DD-RSH-CAM predicts that C14H16Cl2N2O6 (P-1, #2) (at 1.5 gigapascals) has a calculated direct gap Eg,dir of 4.096 eV.
HSE06 gives KBaHgAs (F-43m, #216) a calculated direct gap Eg,dir of 1.560 eV.
r²SCAN predicts that NaBaHgBi (F-43m, #216) has a calculated direct gap Eg,dir of 1.085 eV.
r²SCAN gives CsNbO3 (P4mm) a calculated direct gap Eg,dir of 3.005 eV.
HSE06 gives MgAg2SnS4 (P-42m) a calculated direct gap Eg,dir of 1.628 eV and a hole effective mass (harmonic mean over directions) of 0.517 m_e.
M06-SX gives AuGaSe2 (R-3m, #166) a calculated direct gap Eg,dir of 1.440 eV.
BEEF-vdW predicts that the (110) face of columbite-type tin dioxide (7.3 Å thick film) has a calculated direct gap Eg,dir of 1.609 eV. When SnO2 (Pbcn) is measured, the band gap is 3.74 eV (film, optical transmission).
AM05 gives SnGeO4 (Cmmm, #65) a calculated direct gap Eg,dir of 0.333 eV.
LDA gives tungsten thiotetrachloride (P-1, #2) a calculated direct gap Eg,dir of 1.686 eV.
HSE06 gives the (010) face of LaYO4 (Cm, #8) (7.9 Å thick film) a calculated direct gap Eg,dir of 3.962 eV.
evGW0@r2SCAN gives HfSi5N8 (I-4, #82) a calculated direct gap Eg,dir of 5.180 eV.
r²SCAN predicts that CaBi2ZrO6 (R3, #146) has a calculated direct gap Eg,dir of 3.710 eV.
B1WC gives Rb2AuCuTe2 (C2/m) a calculated direct gap Eg,dir of 2.462 eV.
optB88-vdW predicts that Al6P2AsSb3 (P3m1, #156) (-3% equibiaxial strain in (11-20)) (remark: doubtful: the gap is so narrow that the bands may be crossed or inverted) has a calculated direct gap Eg,dir of 0.049 eV.
GW (G0W0 from PBE) gives C6H9NO4S (P21/c, #14) (at 2 gigapascals) a calculated direct gap Eg,dir of 5.975 eV.
HSE06 predicts that AlScN2 (C2/m) (+1.5% biaxial strain in the (100) plane) has a calculated direct gap Eg,dir of 2.445 eV.
HSE06 predicts that CuHg2GaTe4 (I-4, #82) has a calculated direct gap Eg,dir of 0.544 eV.
HISS+SOC gives the (0001) face of Ca3InN3 (P63/m, #176) (10.0 Å thick film) a calculated direct gap Eg,dir of 2.295 eV.
HSE06 gives the (010) face of CdZnS2 (Pna21, #33) (11.9 Å thick film) a calculated direct gap Eg,dir of 3.060 eV.
TASK gives In3P2Sb (I-4m2, #119) (at 3 gigapascals) a calculated direct gap Eg,dir of 1.096 eV.
vdW-DF2 gives the (100) face of CuIrS2 (P21/m, #11) (11.8 Å thick film) a calculated direct gap Eg,dir of 0.835 eV.
HSE06+D3 predicts that C18H10S4 (P-1, #2) (at 8 gigapascals) (remark: doubtful: the cell isn't fully relaxed) has a calculated direct gap Eg,dir of 1.230 eV.
HSE06 predicts that Ca3Cu2Hg2P4 (P-3m1, #164) has a calculated direct gap Eg,dir of 0.940 eV.
HSE06 predicts that BeCdO2 (I-42d) (at 3 GPa) has a calculated direct gap Eg,dir of 3.053 eV.
N12-SX predicts that FeSi-type ruthenium monosilicide (+2.4% strain along [110], no Poisson relaxation) has a calculated direct gap Eg,dir of 0.910 eV. Experiment gives unstrained RuSi (P213) a band gap of 0.31 eV (activated resistivity).
DD-r2SCANH gives C7H5AtO2 (P21, #4) a calculated direct gap Eg,dir of 4.138 eV.
HSE06 predicts that 15R-silicon carbide (+1.6% strain along [11-20], no Poisson relaxation) has a calculated direct gap Eg,dir of 4.241 eV, an E_strain of 4.213 meV atom⁻¹ and a uniaxial stress (+ tensile, − compressive) of 8.089 GPa. As measured, unstrained SiC (3C, F-43m) has a smallest direct gap of 6.0 eV (298 K).
PBEsol predicts that RbCl2F (P4/mmm) (+1% uniaxial strain along [100], other dimensions held) has a calculated direct gap Eg,dir of 2.324 eV.
HSE06+D3(BJ) gives C5H4N2S2 (P21/m, #11) a calculated direct gap Eg,dir of 1.609 eV.
GLLB-SC gives CB4Cl6O (R3m, #160) (applied [11-20]–[0001] shear of +4.5%) a calculated direct gap Eg,dir of 6.686 eV.
LDA gives magnesium tin nitride (Cm, #8) a calculated direct gap Eg,dir of 0.530 eV. As measured, MgSnN2 (alloy, Fm-3m) has a band gap of 2.3 eV.
r²SCAN gives C4H5F2NO2 (P21/c, #14) (at 4.5 gigapascals) a calculated direct gap Eg,dir of 6.117 eV.